r2SCAN meta-GGA gives Zr₃Ba₄Se₁₀ [I4/mmm, tetragonal] (on the lattice of Ba4Zr3S10) (remark: doubtful: the gap is so narrow that the bands may be crossed or inverted) a calculated min. direct gap of 0.353 eV.

DFT-LDA gives A-type Y2O3 [P-3m1] (+3.6% shear strain between [0001] and [11-20]) a calculated min. direct gap of 4.346 eV. As measured, unstrained Y2O3 (Ia-3) has a band gap of 5.6 eV (approximate value).

r²SCAN50 gives Bi2TeO6 [Cmce] (-3% biaxial strain in the (100) plane) a calculated min. direct gap of 5.913 eV.

HSE06+D3 gives C₄H₄FN₃O [P2₁/c, monoclinic] (at 6 GPa) a calculated min. direct gap of 4.350 eV.

HSE06 hybrid DFT predicts that delafossite CuInO2 [R-3m] (+0.75% uniaxial strain along [11-20]) has a calculated min. direct gap of 2.634 eV, a strain energy Es of 0.349 meV per atom and a uniaxial stress σ (positive in tension) of 1.088 GPa.

HSE06 hybrid DFT predicts that Si [C2/m, monoclinic] (+4.5% biaxial strain in the (001) plane, other dimensions held) has a calculated min. direct gap of 0.844 eV. As measured, unstrained Si (diamond structure, Fd-3m) has a smallest direct gap of 3.35 eV (at Gamma point).

B1WC predicts that MgLi₂SiS₄ [I-4, tetragonal] has a calculated min. direct gap of 4.655 eV.

HSE06 hybrid DFT gives GeSc₄Se₇ [P-3m1, trigonal] a calculated min. direct gap of 1.943 eV.

HSE06 hybrid DFT gives CuLa₂LiO₂S₂ [P-4m2, tetragonal] (+0.8% biaxial strain in the (100) plane) a calculated min. direct gap of 3.311 eV.

DD-RSH-CAM predicts that PtCsO₆I [P312, trigonal] has a calculated min. direct gap of 5.803 eV.

rev-vdW-DF2 predicts that ZrHfSc₂N₂O₄ [C2, monoclinic] has a calculated min. direct gap of 2.607 eV.

HSE06 hybrid DFT gives Ga₃In₃AsP₅ [Pm, monoclinic] a calculated min. direct gap of 1.720 eV and a directionally averaged hole effective mass (harmonic mean) of 0.266 m0.

HSE06 hybrid DFT gives Rb2K3AgO2Te [Pmm2] a calculated min. direct gap of 2.632 eV.

HSE06+D3 gives In2Al2STe3 [P3m1] (+2% biaxial strain in the (0001) plane) a calculated min. direct gap of 0.976 eV, a directionally averaged hole effective mass (harmonic mean) of 0.349 m0, a strain energy Es of 6.215 meV per atom and a half-trace of the in-plane stress tensor (compression negative) of 1.539 GPa.

WC predicts that RuGa2 [Fddd] (at 3 GPa) (remark: doubtful: the gap is so narrow that the bands may be crossed or inverted) has a calculated min. direct gap of 0.959 eV.

RS-DDH predicts that TiSi5C6 [P3m1] has a calculated min. direct gap of 1.872 eV.

DFT-LDA gives solid hydrogen peroxide (HO) [P4₁2₁2, tetragonal] (at 8 GPa) a calculated min. direct gap of 4.401 eV.

revPBE0 gives InAl6P6As [R3m] (on the lattice of GaAl6P6As) a calculated min. direct gap of 3.657 eV.

HSE06 hybrid DFT gives a thin film exposing the (11-20) face of SrGeF (about 8 Å thick (on the ordered crystal's own axes), with Sn for the outermost Ge) a calculated min. direct gap of 0.666 eV.

HSE06 hybrid DFT predicts that MoO₃ [Cmcm, orthorhombic] (+1% uniaxial strain along [010]) has a calculated min. direct gap of 1.924 eV. Experiment gives MoO3 (orthorhombic alpha-MoO3, Pnma) a smallest direct gap of 3.2 eV (nanostructure, diffuse reflectance spectroscopy).

HSE06 hybrid DFT predicts that a (10-10)-oriented SnSc₂MgO₆ surface [P-3m1, trigonal] (11.6 Å film) has a calculated min. direct gap of 2.856 eV.

r2SCAN meta-GGA gives Ca2TiO4 [I4/mmm] a calculated min. direct gap of 2.676 eV.

PBEsol+D3 predicts that KC₂N₂I [C2/m, monoclinic] (-1% uniaxial strain along [010]) has a calculated min. direct gap of 4.551 eV.

DD-RSH-CAM+SOC gives double perovskite TiLa₂MgO₆ a calculated min. direct gap of 6.434 eV.